First-principles data

Compound	Symmetry	System	Functional	Average volume per atom [Å^3/atom]	measured
BaTa5O8	#83	-	r2SCAN meta-GGA	12.8	-
B5NAs4	#44	-	PET-OMat-S (machine-learned potential)	12.2	-
RuAl5	#123	-	GGA-PBEsol	15.4	-
RbNaMnI4	P21/m	-	r²SCAN+U+rVV10	40.0	-
BeV2O6	#15	-	r2SCAN meta-GGA	15.0	-
Y3Ni2Cu	P4/mmm	-	PET-OMat-S (machine-learned potential)	19.8	-
In6B	#8	-	r2SCAN meta-GGA	25.8	-
ZrTiS4	#164	-	DFT-LDA	19.0	-
La3Ni3RhGe4	#71	substitutionally disordered alloy	r2SCAN meta-GGA	19.6	-
BaMgPd2Al2	#164	-	HSE06 hybrid DFT	22.3	-
MgLa2Y	#99	-0.8% (001) biaxial strain	DFT-LDA	29.2	-
Cu2SnS3	#44	+1% (001) biaxial strain	MACE-MPA-0 (machine-learned potential)	20.5	unstrained Cu2SnS3 (Cc): volume 20.06 Å³/atom (293 K, diffraction)
RuAgZn2	Fm-3m	-	DFT-LDA	13.4	-
NiCuP	#216	-	r2SCAN meta-GGA	12.5	-
Mg2CoSn	#194	-0.5% (0001) biaxial strain	r2SCAN meta-GGA	17.9	-
La4CoO8	#15	-	r²SCAN+U	14.0	-
Ti2IrPtNi2Ga2	#115	-	HSE06 hybrid DFT	13.7	-
LaF	#14	-	r2SCAN meta-GGA	22.6	-
Ta2Cr3Mn	#166	-	r2SCAN meta-GGA	13.4	-
W2FeB2	P4/mbm	-	r2SCAN meta-GGA	10.5	-
Sr2Pd3Ge5	#72	-	r2SCAN meta-GGA	19.9	-
Sc2PBi	#194	+1.5% (11-20) biaxial strain	OFR2	22.3	-
Ba2UNiO6	#225	-	r2SCAN meta-GGA	14.5	-
δ-ZrH2	#225	-	r2SCAN meta-GGA	9.2	ZrH2 (I4/mmm): volume 9.25 Å³/atom (diffraction)